| Compound | Space group | Case | Theory | Theoretical E_g [eV] | measured |
|---|---|---|---|---|---|
| Ca2Cu2PAs | P-6m2 | - | HISS | 0.84 | - |
| Rb4In2S5 | P-1 | - | r²SCAN+rVV10 | 2.55 | - |
| Mg6Ga5Al | Immm | - | HSE06 | 0.00 | - |
| Li2B6O9F2 | Cc | - | HSE06 | 8.11 | - |
| Cs5RbBi2 | P-6m2 | - | HSE06 | 0.30 | - |
| YbPb(110) slab | P4/mmm | 12.5 Å thick layer | HSE06 | 0.00 | - |
| Ag3Sn2Si3P6 | I-43m | - | r²SCANh | 0.66 | - |
| CsCu5Se3 | Pmma | - | HSE06 | 0.95 | band gap = 1.4 eV (optical absorption) |
| MnCo5 | P4/mmm | (110) surface, 10.3 Å film | HSE06 | 0.00 | - |
| Hf4CuZn(101) slab | P4/mcc | 5.9 Å thick layer | HSE06 | 0.00 | - |
| hydrogen sulfide | Pbcm | - | HSE06 | 5.68 | - |
| Sc2IrCu | Fm-3m | biaxially strained by +2.4% in the (110) plane, cell otherwise fixed | HSE06 | 0.00 | - |